We ran DFT-r2SCAN on Sc₃CoPt₂ (space group Cmmm, orthorhombic) and found that its relative change in magnetic moment per unit volumetric strain, (dM/M)/(dV/V) is 1.26 and its bulk modulus is 134 GPa.
When BaRu₂In₉ (space group P6/mmm, hexagonal) is calculated with DFT-r2SCAN, the average volume per atom is 24.6 Å³/atom.
In the lab, BaH2 (Pnma) shows a = 6.782, b = 4.16, c = 7.843 Å (orthorhombic cotunnite-type, 298 K, Pnma setting, neutron powder diffraction, on the paper's own axes). We ran DFT-r2SCAN on BaH2 (space group Pnma) and found that its lattice parameter b is 4.148 Å.
We ran DFT-r2SCAN on In_Zn (site 4 of 5) in Mg₃Zn₅S₅Se₃ (space group Pm, monoclinic) (1 of 10 replaced) and found that its a-axis lattice constant is 6.853 Å, its lattice parameter b is 4.000 Å, its lattice parameter c is 13.08 Å, its average nearest-neighbor distance at the 4-coordinate dopant site is 2.675 Å and its volumetric strain based on volume per atom is 2.192 %.
When MoB₂O₆ (space group C2, monoclinic) is calculated with DFT-r2SCAN, the m*_DOS (electrons) is 4.5 mₑ, the effective DOS N_c (T = 300 K) is 2.4e+20 cm^-3, the CB1–CB2 separation is 0.24 eV, the effective mass (holes) is 2.8 mₑ, the valence band DOS mass is 4.6 mₑ and the N_v at 300 K is 2.5e+20 cm^-3.
When CaGe3S4 (space group Cmcm) is calculated with DFT-r2SCAN, the hull distance is 122 meV per atom, the atomisation energy per atom is 3.92 eV per atom and the ρ is 3.62 g/cm³.
We ran r2SCAN+DMFT at 600 K with a fixed double counting, paramagnetic on HfMnB₄ (space group P6/mmm, hexagonal) and found that its calculated paramagnetic-phase band gap from dynamical mean-field theory is 0.0 eV, its largest unscreened (instantaneous) local moment along one axis within DMFT is 2.53 μB and its long-lived local magnetic moment (DMFT) is 1.83 μB.
We ran HSE06 + spin-orbit coupling on electrons in MgP4 (space group P21/c) and found that its S at carrier concentration 1e+18 cm⁻³ and T = 300 K is -471 uV/K, its S at carrier concentration 1e+19 cm⁻³ and T = 300 K is -278 uV/K, its S at carrier concentration 1e+20 cm⁻³ and T = 300 K is -114 uV/K and its S at carrier concentration 1e+21 cm⁻³ and T = 300 K is -23 uV/K.